| Crystal | Symmetry | Case | Functional | Remark | Static dielectric constant | measured |
|---|---|---|---|---|---|---|
| Ba₃LaInO₆ | R3̄c | - | DFT-r2SCAN | - | 19.9 | - |
| RbBiSe₂ | R3̄m | - | DFT-PBEsol | - | 30.4 | - |
| Mg2Zn3STe4 | R3m | +0.5% biaxial strain in the (11-20) plane | DFT-PBEsol | doubtful | 10.1 | - |
| CuMgTiO₄ | Imma | - | r2SCAN+U, with HSE06's ε∞ | - | 80.6 | - |
| H₈NC₃Cl | P2₁/c | -1.2% uniaxial strain along [010] | DFT-r2SCAN | - | 4.1 | - |
| CuAg₂C₃N₃Se₂S | Cm | - | DFT-r2SCAN | - | 6.6 | - |
| SrGa2Se4 | I422 | - | DFT-r2SCAN | - | 10.7 | - |
| Cu₂CdSiO₄ | C2/m | on the lattice of Cu2ZnSiO4 | DFT-PBEsol | - | 10.2 | - |
| TiSnO₄ | I4₁md | - | DFT-PBEsol | doubtful: two programs disagree under PBEsol | 101.2 | - |
| InTeI | P21/c | - | r2SCAN and r2SCAN+rVV10 | - | 10.4 | - |
| MgFeSi₂O₆ | C2/c | - | r2SCAN+U and HSE06 | - | 7.0 | - |
| NaPtPS₄ | I4/mcm | at 1.5 GPa | DFT-r2SCAN | - | 7.4 | - |
| Li₂Ti₃Pd₂AuInAl₂ | P3m1 | - | B3LYP | - | 32.4 | - |
| alpha-PbO2-type GeO₂ | - | - | DFT-r2SCAN | - | 13.0 | GeO2 (P42/mnm): static permittivity 14.5 (single crystal, in the basal plane, infrared reflectance) |
| K3Na2AuO2Te | P-4m2 | - | r2SCAN+D3(BJ)-ATM | - | 11.4 | - |
| Lu₄N₂S₂Se | C2/m | - | DFT-r2SCAN | - | 14.5 | - |